{"compound": "BaTaVO6", "space_group": "P3", "method": "r2SCAN meta-GGA", "maximum longitudinal piezoelectric coefficient e_33* [C/m2]": 0.59, "maximum d_33 over all directions [pC/N]": 8.4, "largest shear piezoelectric modulus d [pC/N]": 16.6, "absolute hydrostatic piezoelectric constant d_h [pC/N]": 4.1, "effective g_33 along the optimum direction [mV m/N]": 45.2, "max. coupling kt² [%]": 1.5}
{"compound": "Hf3PbB", "space_group": "Pm-3m", "method": "r2SCAN meta-GGA", "V/N [Å^3/atom]": 19}
{"compound": "MgCdFe2Ti2(PO4)6", "space_group": "R3", "system": "(11-26) surface", "method": "r²SCAN+U", "remark": "perhaps lowered by a distortion", "surface energy per unit area [J/m²]": 0.8}
{"compound": "MgAg2Zn3", "space_group": "P6/mmm", "system": "on the lattice of MgPd2Zn3", "method": "DFT (PBEsol)", "ρλ product along [001] [10⁻¹⁶ Ω m²]": 9.496}
{"compound": "NaSrAs", "space_group": "P-62m", "system": "at 300 K", "method": "r²SCAN+rVV10", "ω at 50% κ_ph accumulation (100 nm grains) [cm⁻¹]": 64, "ω at 90% κ_ph accumulation (100 nm grains) [cm⁻¹]": 123}
{"compound": "La6Mg23", "space_group": "Fm-3m", "method": "r2SCAN meta-GGA", "small-sphere absorption in water over the 400–700 nm range [μm²/μm³]": 18, "small-sphere absorption in water over the 700–1350 nm range [μm²/μm³]": 3.4}
{"compound": "La4Co2Ag5", "space_group": "P2/m", "method": "r2SCAN meta-GGA", "zz component of the Co electric-field-gradient tensor in its principal axis system [×10²¹ V/m²]": 4.01, "asymmetry parameter of the electric field gradient at Co": 0.74, "Co NQCC (absolute value) [MHz]": 40.7, "max. NQR freq. (Co) [MHz]": 8.22}
{"compound": "Th2MgRuTl", "space_group": "P2_1/m", "method": "r2SCAN meta-GGA", "Fermi-level density of states g(E_F) in the presence of SOC [per eV per atom]": 0.58}
{"compound": "GeCu2O4", "space_group": "C2/c", "system": "-1.5% biaxial strain in the (110) plane", "method": "DFT (PBEsol)", "remark": "doubtful: it relaxed to a cell whose proportions differ from the given one's by over 8%", "net spin moment [μ_B/atom]": 0.0}
{"compound": "HfNb2Mo8", "space_group": "C2/m", "system": "(001) surface, 20.6 Å film", "method": "MACE-MPA-0 (machine-learned potential)", "surface energy per unit area [J/m²]": 2.9}
{"compound": "Dy2V2O7", "space_group": "Fd-3m", "method": "r²SCAN+U and HSE06", "low-frequency dielectric constant": 157}
{"compound": "amorphous 78HfO2·22La2O3", "method": "r²SCAN+rVV10", "remark": "a learned potential made the glass; this method failed its lab check; its conductivities tend to be low", "100 K thermal conductivity by the Allen-Feldman (AF) method [W/m-K]": 0.412, "150 K thermal conductivity by the Allen-Feldman (AF) method [W/m-K]": 0.556, "200 K thermal conductivity by the Allen-Feldman (AF) method [W/m-K]": 0.660, "250 K thermal conductivity by the Allen-Feldman (AF) method [W/m-K]": 0.733, "400 K thermal conductivity by the Allen-Feldman (AF) method [W/m-K]": 0.845, "500 K thermal conductivity by the Allen-Feldman (AF) method [W/m-K]": 0.878}
{"compound": "CaB4", "space_group": "P4/mbm", "system": "start: r²SCAN", "method": "G₀W₀@r²SCAN", "excited-electron lifetime at 2 eV from one-shot GW [fs]": 4.4, "mean free path for inelastic scattering of 2 eV electrons at the G0W0 level [nm]": 2.8, "G0W0 hole lifetime at 2 eV [fs]": 4.6, "hole λ_inel (2 eV, G₀W₀) [nm]": 1.9, "mean free path for inelastic scattering of 5 eV electrons at the G0W0 level [nm]": 1.1}
{"compound": "Ba4AsTe3", "space_group": "Pm-3m", "system": "on the lattice of Ba4AsSe3", "method": "PET-MAD-S 1.6 (machine-learned potential)", "G_VRH [GPa]": 22.63, "Young's modulus (Voigt–Reuss–Hill average) [GPa]": 59.61, "elastic modulus C11 [GPa]": 134.4, "elastic modulus C12 [GPa]": 14.19, "elastic modulus C44 [GPa]": 10.12, "Poisson's ratio (Hill)": 0.317}
{"compound": "CGe2Si5", "space_group": "P3m1", "system": "+2.25% shear strain between [11-20] and [1-100]", "method": "MACE-MPA-0 (machine-learned potential)", "remark": "without LO-TO splitting", "ω_max(Γ) [cm⁻¹]": 474}
{"compound": "Sc5HfN6", "space_group": "C2/m", "method": "r2SCAN meta-GGA", "ρλ along the worst axis [×10⁻¹⁶ Ω m²]": 22.9}
{"compound": "α-BeSO4", "method": "r2SCAN meta-GGA", "V/N [Å^3/atom]": 12, "experiment": "volume 11.59 Å³/atom (diffraction)"}
{"compound": "KAsP2S6", "space_group": "P2_1", "method": "r²SCAN+rVV10", "E_form [eV per atom]": -0.5}
{"compound": "Sc2Mn3Si", "space_group": "P6_3/mmc", "method": "r2SCAN meta-GGA", "net spin moment [μ_B/atom]": 0.5}
{"compound": "Y4As3Bi", "space_group": "Cmmm", "method": "r2SCAN meta-GGA", "mean density of states in a window of roughly ±0.2 eV centred on E_F [states/eV per atom]": 0.091}
{"compound": "La2PBr2", "space_group": "P-3m1", "method": "r²SCAN+rVV10", "average Bader charge of La [e]": 1.69, "average Bader charge of P [e]": -1.89, "average Bader charge of Br [e]": -0.74}
{"compound": "TiSe3", "space_group": "P2_1/m", "method": "HSE06 + SOC", "intrinsic electrical conductivity divided by the relaxation time at 300 K [×10¹⁸ per Ω m s]": 0.00050, "intrinsic electrical conductivity divided by the relaxation time at 600 K [×10¹⁸ per Ω m s]": 0.13}
{"compound": "Nb2RuPt6", "space_group": "C2/m", "method": "r2SCAN meta-GGA", "zz component of the Nb electric-field-gradient tensor in its principal axis system [×10²¹ V/m²]": 1.78, "asymmetry parameter of the electric field gradient at Nb": 0.90, "Nb NQCC (absolute value) [MHz]": 13.8, "max. NQR freq. (Nb) [MHz]": 2.14, "zz component of the Ru electric-field-gradient tensor in its principal axis system [×10²¹ V/m²]": -5.31, "asymmetry parameter of the electric field gradient at Ru": 0.33}
{"compound": "ZrW2O8", "space_group": "P-3m1", "system": "hole transport", "method": "HSE06 + SOC", "thermopower at 300 K for a doping level of 1e+18 cm⁻³ [uV/K]": 787, "thermopower at 300 K for a doping level of 1e+19 cm⁻³ [uV/K]": 589, "thermopower at 300 K for a doping level of 1e+20 cm⁻³ [uV/K]": 391, "thermopower at 300 K for a doping level of 1e+21 cm⁻³ [uV/K]": 196}